Calculated properties

crystal  space group  system  functional  remark  result  observed
Ni9InSb2  P4/mmm  -  r2SCAN  -  enthalpy of formation -0.1 eV atom⁻¹  -
triclinic BaLaMnNbO6  P1  -  r2SCAN+U  -  electron band mass 3.20 m0  -
YZrGa3  Cmcm  -  r2SCAN  -  mean Bader atomic volume of yttrium 16.3 Å^3; mean Bader atomic volume of zirconium 17.3 Å^3; mean Bader atomic volume of gallium 22.3 Å^3  -
rhombohedral CaNi2O8P2  R-3  -  r2SCAN+U  -  ∂E_g/∂p 8.5 meV/GPa; computed band gap volume deformation potential -0.68 eV; computed direct-gap volume deformation potential a_V -0.68 eV; slope of ln(magnetic moment) vs. ln(volume) 0.02; bulk modulus under hydrostatic loading 80.6 GPa  -
MgAg2SiS4  I-42m  at 2 GPa  r2SCAN+D3(BJ)  -  lowest optical phonon frequency at Γ (imaginary shown as negative) 44.41 cm-1; mean electronic dielectric constant ε_∞ 5.374; zero-frequency electronic refractive index (directional average) 2.318; birefringence (n_e − n_o) 0.153  -
FeRhO3  Pna21  -  r2SCAN+U  -  elastic shear modulus 92 GPa; elastic modulus 245 GPa  -
C14 HfFe2  P63/mmc  -  r2SCAN  -  magnetic moment 1.2 μB/atom  HfFe2 (Fd-3m): saturation moment per atom 1.12 μB (4.2 K, saturation magnetization)
tetragonal AsNbO5  P4/n  arsenic antisite on the niobium site  r2SCAN with HSE06 band edges  further charges may be stable  no-phonon line energy for electron trapping by the defect in charge state +1 3.00 eV; Franck–Condon relaxation energy on electron trapping by the +1 charge state 1.31 eV; average phonon energy for electron capture in charge state +1 56 meV; HR factor S, lower limit (e⁻ capture, charge state +1) 23.3; configuration-coordinate crossing-point barrier for electron capture by the +1 charge state 0.55 eV; emission maximum assuming radiative electron capture by a center of charge +1 1.69 eV  -
triclinic C10H18O3  P-1  -  r2SCAN+rVV10  -  m*_DOS (electrons) 6.2 m0; CB effective density of states at room temperature 3.9e+20 cm^-3; gap to the next-higher conduction band 0.21 eV; hole effective mass m_h* 24 m0; hole DOS mass m_dh 14 m0; N_v at room temperature 1.4e+21 cm^-3  -
monoclinic HoLaS4Tl2  P2/m  -  r2SCAN+rVV10  -  splitting of the top two valence bands 0.61 eV  -
TiNbRu2  P4/mmm  +3.6% shear strain between [100] and [001]  PET-OMAD-S (machine-learned potential)  without LO-TO splitting  highest Γ-point phonon frequency 254 cm-1  -
orthorhombic BaGeNi2  Pmmn  -  PBEsol+DMFT at 600 K with a fixed double counting, paramagnetic  -  paramagnetic DMFT band gap 0.0 eV; DMFT mass renormalization 1.24; Sommerfeld parameter γ per f.u. in dynamical mean-field theory (DMFT) 5.7 mJ/(mol K²); largest instantaneous local magnetic moment along one axis from DMFT 0.95 μ_B; maximum persistent local moment μ_loc (one Cartesian component, paramagnetic DMFT) 0.06 μ_B  -
YMo0.5Mn0.5B4  Pbam  random alloy  r2SCAN  -  average magnitude of the local Mo spin moment (atomic spheres) 0.13 μ_B; average magnitude of the local Mn spin moment (atomic spheres) 2.24 μ_B  -
moganite (O2Si)  C2/c  native oxygen interstitial, defect formation energy minimized over growth conditions  r2SCAN with HSE06 band edges  -  ΔH_f (E_F = E_VBM + E_g/2) 3.37 eV  -
tetragonal Ca2Ga3Pt4Sb  P-4m2  -  r2SCAN  -  imaginary part of the interband dielectric function at 0.5 eV 54; imaginary part of the interband dielectric function at 0.75 eV 44; imaginary part of the interband dielectric function at 1 eV 41; imaginary part of the interband dielectric function at 1.25 eV 35; imaginary part of the interband dielectric function at 1.5 eV 31; imaginary part of the interband dielectric function at 2 eV 15  -
monoclinic Cm3Si2S8Br  C2/c  -  r2SCAN  -  enthalpy of formation -1.6 eV atom⁻¹  -